Simulation summary

compound & space group & case & functional & remark & result & measured \\
\hline
BaZn(BO$_{3}$)F & P-6 & V$_{\mathrm{Zn}}$ center & r2SCAN with HSE06 band edges & - & transition level above valence band (-1/-2) 2.53 eV; transition level below conduction band (-1/-2) 2.94 eV & - \\
Cd2Zn3O5 & Cm & -2.4% uniaxial strain along [100] & PET-MAD-S 1.6 (machine-learned potential) & - & lowest optical phonon at the zone centre (negative if imaginary) 53.52 cm⁻¹ & - \\
indium phosphide & - & Mg$_{\mathrm{In}}$-Cd$_{\mathrm{In}}$ associate & r2SCAN & - & binding energy (positive if they attract) (Cd_In(-1) + Mg_In(-1) → Cd_In–Mg_In(-2)) -0.29 eV & - \\
BaPd$_{2}$Te$_{4}$ & P2$_{1}$/m & - & r2SCAN+rVV10 & - & formation energy -0.78 eV per atom & - \\
indium gallium zinc oxide & R3m & Rh$_{\mathrm{Zn}}$ center & r2SCAN with HSE06 band edges & further charges may be stable & emission width at 300 K (electron capture at charge +2) 0.63 eV & - \\
MgZn4VO6 & C2/m & start: HSE06 & spin-polarised G₀W₀@HSE06 (with r2SCAN+U's spin-orbit coupling added) & - & band gap by G0W0 from HSE06 with spin-orbit coupling 1.75 eV; splitting of the conduction edge between the spins by G0W0 from HSE06 with spin-orbit coupling 0.00 eV; margin from the conduction edge up to the lowest empty d level by G0W0 from HSE06 with spin-orbit coupling 3.60 eV & - \\
SrCu$_{2}$Si (10-11) surface & R-3m & terminated by a half layer of Si over Cu & r2SCAN & - & outer atoms move out from slab middle (Si) -0.25 Å & - \\
hexagonal lithium phosphide & - & - & r2SCAN + spin-orbit coupling & The undoped crystal's own electrons and holes change the coefficient by 10 μV/K or more up to 10¹⁸ per cm³ at 900 K, and the second set's often at heavier doping and lower temperature too. Those values hang on the gap, and on giving electrons and holes the same relaxation time. r2SCAN usually makes a gap too narrow. HSE06 gives these bands a gap of 1.28 eV & undoped conductivity over relaxation time (600 K) 0.00019 ×10¹⁸ per Ω m s; undoped conductivity over relaxation time (900 K) 0.012 ×10¹⁸ per Ω m s & - \\
silver thioarsenate & Pmn2$_{1}$ & N$_{\mathrm{i}}$ center & a hydrogen-like model (on r2SCAN's band mass) & a hydrogen-like estimate & defect's acceptor level by DD-RSH-CAM, above the valence-band top 0.12 eV & - \\
Si$_{2}$CSn & Pmm2 & P = 3 GPa & HSE06 & - & theoretical band gap 0.00 eV & - \\
Ba$_{2}$YCu$_{2}$CoO$_{7}$ & Pmmm & - & HSE06 & - & theoretical least direct gap 1.80 eV & - \\
ZrAu$_{4}$ & I4/m & - & r2SCAN & - & states at the Fermi level per eV per atom of its element (Zr 4d) 0.69; states at the Fermi level per eV per atom of its element (Au 5d) 0.071 & - \\
Sc$_{2}$ReOs$_{3}$ & P6$_{3}$/mmc & - & r2SCAN & - & shear modulus 55 GPa; Young's modulus 155 GPa & - \\
NpIr$_{2}$Si$_{2}$ & P4/nmm & uniaxial [001] strain of +2.25%, laterally clamped & vdW-DF-cx & not the ground state & density of states within about 0.2 eV of the Fermi level 1.755 states/eV per atom; spin polarisation near the Fermi level 72.47 %; largest spin moment on one atom 3.411 μB & - \\
BaCo2O3 & I41/amd & - & r2SCAN & - & net magnetic moment 0.00 μB per atom & - \\
C$_{26}$H$_{16}$N$_{8}$O$_{2}$ & P-1 & - & HSE06 & - & theoretical band gap 0.86 eV & - \\
NbSb2 & I4/mcm & - & r2SCAN & - & volume 22.2 Å³ per atom & NbSb2 (C2/m): volume = 22.25 Å³/atom (130 K, diffraction) \\
ScAl(BO$_{3}$)$_{2}$ & R-3 & - & r2SCAN & - & vibrational free energy (50 K) 107 meV/atom; vibrational free energy (100 K) 107 meV/atom; vibrational free energy (200 K) 103 meV/atom; vibrational free energy (298 K) 94 meV/atom; vibrational free energy (600 K) 38 meV/atom; vibrational free energy (1000 K) -86 meV/atom & - \\
Cs$_{8}$S$_{2}$TeSe & C2/m & - & r2SCAN & - & volume 50.1 Å³ per atom & - \\
PbLu$_{2}$Te$_{4}$ & P2/m & - & HSE06 & - & theoretical band gap 1.68 eV & - \\
Fe$_{6}$CoGe & R-3m & - & r2SCAN & - & nearest neighbours (Fe–Co) 2.42 Å; nearest neighbours (Fe–Fe) 2.45 Å; nearest neighbours (Fe–Ge) 2.51 Å & - \\
barium monofluoride & R-3m & - & r2SCAN & - & formation energy -3.05 eV per atom & - \\
Y$_{2}$IrAs & Amm2 & - & r2SCAN & - & colour CIELAB (L*) 75; colour CIELAB (a*) -5; colour CIELAB (b*) -1; colour CIELAB (C*) 5 & - \\
LaGa & P2$_{1}$2$_{1}$2$_{1}$ & - & r2SCAN & - & mean Bader charge (La) 1.15 e; mean Bader charge (Ga) -1.15 e & - \\